Computed values

Within HSE06, the silver 3d5/2 core state in B11 AgTi (P4/nmm) is found to have a binding energy from the Fermi level of 366.48 eV. Li on Hg's site in defect chalcopyrite HgAl2Se4 (I-4) was studied in DD-RSH-CAM (remark: further charges may be stable), where its transition level above valence band (+1/0) equals 0.54 eV, its transition level below conduction band (+1/0) equals 2.36 eV, its transition level above valence band (0/-1) equals 0.62 eV and its transition level below conduction band (0/-1) equals 2.28 eV. Within LDA, the TaRb2Cl6 (111) surface (Fm-3m) (23.0 Å thick layer) (remark: doubtful) is found to have a work function of 3.62 eV. InZn2Mg3 (Cmmm) was studied in r²SCAN, where its volume equals 19.2 Å³/atom. Cerium incorporated on the cadmium sublattice (Ce_Cd) in Cd2Mg2Te3Se (C2) (at the defect's most favorable μ limit) was studied in r2SCAN+rVV10 with HSE06 band edges (remark: further charges may be stable), where its formation energy with Fermi level in mid gap equals 1.14 eV. HfN(100) (Fm-3m)/Ba5Sb4(001) (Cmce) was studied in r2SCAN+rVV10, where its shortest distance across equals 2.81 Å and its interface dipole equals 0.23 eV. C9H12CuN4O4 (P-1) was studied in HSE06, where its calculated band gap equals 3.95 eV. HfFeRuGa (I-4m2) was studied in r²SCAN, where its resistivity times mean free path along worst axis equals 145 ×10⁻¹⁶ Ω m². Bi3La2Ba3 (P63/mcm) was studied in r2SCAN+rVV10, where its shear modulus equals 20 GPa and its Young's modulus equals 51 GPa. C16H14FeN6S4 (P-1) was studied in r2SCAN+rVV10 shifted to the HSE06 gap, where its refractive index at long wavelengths equals 1.83, its electronic permittivity equals 3.35, its refractive index at 589 nm equals 1.88, its birefringence at long wavelengths equals 0.247, its birefringence at 589 nm equals 0.284 and its onset of direct absorption at 1 per μm equals 3.42 eV. Y3CuSnS7 (P63) was studied in LDA, where its calculated band gap equals 1.45 eV. Within r²SCAN, Pt5CaAs2 (Immm) is found to have a colour CIELAB (L*) of 76, a colour CIELAB (a*) of -1, a colour CIELAB (b*) of 6 and a colour CIELAB (C*) of 6. Within r²SCAN, Hf3Gd4O12 (P-1) is found to have an elastic constant (C45) of -0.6 GPa, an elastic constant (C46) of 4.3 GPa and an elastic constant (C56) of 7.7 GPa. Within GFN1-xTB (tight binding), β-tin (+2% isotropic strain within the (110) plane) is found to have a volume of 22.8 Å³/atom. Experimentally, unstrained Sn (I41/amd) has a volume of 27.05 Å³/atom (diffraction). Within r²SCAN, the AuCu7P8N16 (103) surface (I-4) (remark: may be polar) is found to have a surface energy of 1.40 J/m2. Ag3PuF8 (C2/m) was studied in r²SCAN, where its volume equals 14.5 Å³/atom. Within r2SCAN + spin-orbit coupling, holes in BaSb3 (C2/m) (remark: The undoped crystal's own electrons and holes change the coefficient by 10 μV/K or more up to 10²⁰ per cm³ at 300 K, up to 10²⁰ at 600 K and up to 10²¹ at 900 K, and the second set's often at heavier doping and lower temperature too. Those values, of which some even have their sign reversed, hang on the overlap, and on giving electrons and holes the same relaxation time. r2SCAN can close a real gap. HSE06 gives these bands no gap) is found to have a highest power factor over relaxation time (300 K) of 0.11 ×10¹⁰ W/(m K² s), a highest power factor over relaxation time (600 K) of 0.24 ×10¹⁰ W/(m K² s) and a highest power factor over relaxation time (900 K) of 0.51 ×10¹⁰ W/(m K² s). Mn3MgCl8 (R-3m) was studied in r2SCAN+U+rVV10, where its mean Bader basin volume (Mg) equals 5.5 Å³, its mean Bader basin volume (Mn) equals 11.2 Å³ and its mean Bader basin volume (Cl) equals 29.0 Å³. Within r²SCAN, alpha-sodium aluminum hexahydride (at 300 kelvin) is found to have a frequency below which heat is carried (50%) of 66 cm-1 and a frequency below which heat is carried (90%) of 177 cm-1. AlTi8Ge2 (C2/m) was studied in r²SCAN, where its field gradient Vzz (Al) equals -1.43 ×10²¹ V/m², its field gradient's asymmetry (Al) equals 0.98, its quadrupole coupling size (Al) equals 5.05 MHz, its highest NQR line (Al) equals 1.34 MHz, its field gradient Vzz (Ge) equals 5.30 ×10²¹ V/m² and its field gradient's asymmetry (Ge) equals 0.56. Within r²SCAN, Ga2SiO3 (P-1) is found to have a density of 3.95 g/cm³, an energy above competing phases of 83 meV/atom and a cohesive energy of 5.16 eV/atom. GeSi7 (P-43m) (temperature: 300) was studied in PBEsol, where its lattice thermal conductivity along c at 300 K by the Boltzmann equation in PBEsol equals 54.00 W/(m K). Within r²SCAN, TlCuMnS2 (I-4m2) is found to have an energy of formation of -0.68 eV/atom. Within PBEsol+DMFT, CoAu (P4/nmm) is found to have a calculated band gap of 0.00 eV. Within r²SCAN, TiWHf2O8 (Immm) is found to have an energy of formation of -3.14 eV/atom. Within r²SCAN, NbLa5N6 (C2/m) is found to have a mean Bader charge (La) of 1.65 e, a mean Bader charge (Nb) of 2.26 e and a mean Bader charge (N) of -1.75 e. Within r2SCAN+rVV10, LaTl4F7 (C2/m) is found to have an energy above hull of 132 meV/atom, a cohesive energy of 4.30 eV/atom, a density of 7.42 g/cm³ and a formation energy with spin-orbit coupling of -2.589 eV/atom. Within r²SCAN, Ca3Fe2N4 (Imm2) (at 300 K) is found to have a median speed (heat carriers along the best direction) of 2.7 km/s and a median lifetime (heat carriers along the best direction) of 4.0 ps. Within r²SCAN, BaPdCuP2 (I-4m2) is found to have an energy of formation of -0.71 eV/atom. Within r²SCAN, the palladium 3d core state in Pd2CaP2 (I4/mmm) (reference: palladium, in space group 225) is found to have a binding energy from the Fermi level of 336.56 eV, a binding energy shift of 1.48 eV, an initial state part of the shift of 0.87 eV and a screening part of the shift of 0.61 eV. Within r²SCAN, SbBS (R-3m) (in the unit cell of SbBSe) is found to have a density of states within about 0.2 eV of the Fermi level of 0.131 states/eV per atom. PbLiBr3 (P21/m) was studied in r²SCAN, where its volume equals 32.7 Å³/atom.